DFT results

When AuInSe4 (C2/m, monoclinic) is calculated with PBEsol, the average volume per atom is 23 Å3/atom.

When Y6Ga2S (P21/c, monoclinic) is calculated with r2SCAN, the average volume per atom is 27 Å3/atom.

When SnAs3 (Pmm2, orthorhombic) is calculated with r2SCAN+SOC, the average volume per atom is 23 Å3/atom.

When Pd6ZnAl3 (P21/m, monoclinic) is calculated with r2SCAN, the average volume per atom is 14 Å3/atom.

When Zn5S4Te (P3m1) is calculated with HSE12s, the average volume per atom is 22 Å3/atom.

We ran r2SCAN+D3(BJ)-ATM on Ca2VI6 (P-31m, trigonal) and found that its average volume per atom is 38 Å3/atom.

We ran PET-MAD-S 1.6 (machine-learned potential) on ScAgCuAl (F-43m) and found that its average volume per atom is 16 Å3/atom.

Experiment gives KBO2 (R-3c) a volume of 14.37 Å³/atom (diffraction). When KBO2 (R-3c, rhombohedral) is calculated with r2SCAN, the average volume per atom is 14 Å3/atom.

When BeZnSn2As4 (I-4, tetragonal) is calculated with r2SCAN, the average volume per atom is 24 Å3/atom.

We ran PET-MAD-S 1.6 (machine-learned potential) on MoIr3Al2 (P4/mmm, tetragonal) and found that its average volume per atom is 14 Å3/atom.

When Ho3Rh9Sn3Si2 (P-62m, hexagonal) is calculated with r2SCAN, the average volume per atom is 17 Å3/atom.

We ran r2SCAN on RaBi2O6 (P-31m, trigonal) and found that its average volume per atom is 18 Å3/atom.

We ran r2SCAN on YMoGe (Pnma) and found that its average volume per atom is 20 Å3/atom.

We ran r2SCAN+rVV10 on TlAlBr4 (P2/c) and found that its average volume per atom is 33 Å3/atom.

Measurements on SnSe (Fm-3m) find a volume of 27.27 Å³/atom (diffraction). We ran r2SCAN+rVV10 on rock-salt SnSe (Fm-3m) and found that its average volume per atom is 27 Å3/atom.

We ran r2SCAN on pentlandite-type Co8PdS8 and found that its average volume per atom is 14 Å3/atom.

As measured, Be3Al2Si6O18 (P6/mcc) has a volume of 11.64 Å³/atom (diffraction). When beryl (Be3Al2Si6O18) is calculated with r2SCAN, the average volume per atom is 12 Å3/atom.

When ScGa3N4 (Cm) is calculated with r2SCAN, the average volume per atom is 12 Å3/atom.

We ran PBEsol on Ba3Pt3AlZn2In3 (Cm) and found that its average volume per atom is 26 Å3/atom.

We ran r2SCAN+U on U3O6S2 (Amm2) and found that its average volume per atom is 18 Å3/atom.

When Mg2ScSn (P4/mmm) (at 6 GPa) is calculated with PET-OMAD-S (machine-learned potential), the average volume per atom is 19 Å3/atom.

We ran r2SCAN on BaSrCaMoO6 (F-43m, cubic) and found that its average volume per atom is 14 Å3/atom.

When Li2Rh (P6/mmm, hexagonal) is calculated with r2SCAN, the average volume per atom is 13 Å3/atom.

We ran MS-B86bl on VFe3 (Pm-3m, cubic) (remark: doubtful) and found that its average volume per atom is 11 Å3/atom.